Calculated properties

Calculations on Ge_{Al} in tetragonal AgCuAl₂Te₄ [I-42m, no. 121] (1/8 substitution) with HSE06 yield a calculated largest eigenvalue gap in the neighborhood of the Fermi level of 0.218 eV and a calculated energy gap between occupied and unoccupied states of 0.000 eV. With PBEsol+D3, we obtain for Ge_{Al} (site 2 of 7) in rhombohedral Al₇P₃As₄ [R3m, no. 160] (1/21 substitution) a calculated largest eigenvalue gap in the neighborhood of the Fermi level of 0.863 eV and a calculated energy gap between occupied and unoccupied states of 0.000 eV. With HSE06, we obtain for Pb_{Al} (site 1 of 5) in trigonal InAl₅AsSb₅ [P3m1, no. 156] (1/20 substitution) a calculated largest eigenvalue gap in the neighborhood of the Fermi level of 0.260 eV and a calculated energy gap between occupied and unoccupied states of 0.000 eV. With HSE06, we obtain for P substituting for C (site 2 of 4) in SnSi7C8 [Fmm2] (12.5% P) a calculated largest eigenvalue gap in the neighborhood of the Fermi level of 1.483 eV and a calculated energy gap between occupied and unoccupied states of 0.000 eV. Calculations on orthorhombic Ba₂VN₃ [Cmcm, no. 63] with DD-RSH-CAM yield a calculated largest eigenvalue gap in the neighborhood of the Fermi level of 2.215 eV and a calculated energy gap between occupied and unoccupied states of 2.215 eV. With HSE06, we obtain for P_{Bi} (site 2 of 2) in rhombohedral BaBiO₃ [R3, no. 146] (1/8 substitution) a calculated largest eigenvalue gap in the neighborhood of the Fermi level of 2.946 eV and a calculated energy gap between occupied and unoccupied states of 2.946 eV. With HSE06, we obtain for stannite Cu₂HgSnSe₄ a calculated largest eigenvalue gap in the neighborhood of the Fermi level of 0.304 eV and a calculated energy gap between occupied and unoccupied states of 0.304 eV. When it is measured, the band gap is 0.17 eV (tetragonal). Calculations on monoclinic ordered In₀.₇₅Ga₀.₂₅Se [Cm, no. 8] with r2SCAN+D3(BJ) yield a calculated largest eigenvalue gap in the neighborhood of the Fermi level of 0.930 eV and a calculated energy gap between occupied and unoccupied states of 0.930 eV. With HSE06, we obtain for As substituting for Se (site 1 of 2) in AuBiOSe [P21] (1 in 8) a calculated largest eigenvalue gap in the neighborhood of the Fermi level of 0.484 eV and a calculated energy gap between occupied and unoccupied states of 0.000 eV. Calculations on Ruddlesden-Popper Sr2TiO4 [I4/mmm] with RS-DDH yield a calculated largest eigenvalue gap in the neighborhood of the Fermi level of 4.086 eV and a calculated energy gap between occupied and unoccupied states of 4.086 eV. As measured, Sr2TiO4 (I4/mmm) has a band gap of 3.52 eV (powder, 295 K, diffuse reflectance). Calculations on rhombohedral ordered Cs₂K₀.₅Li₀.₅FeF₆ [R-3m, no. 166] with DSH yield a calculated largest eigenvalue gap in the neighborhood of the Fermi level of 11.14 eV, a calculated energy gap between occupied and unoccupied states of 11.14 eV and a max. atomic spin moment ms of 4.458 μB. With vdW-DF-cx, we obtain for RhTe6Br3 [R-3c] a calculated largest eigenvalue gap in the neighborhood of the Fermi level of 1.071 eV and a calculated energy gap between occupied and unoccupied states of 1.071 eV.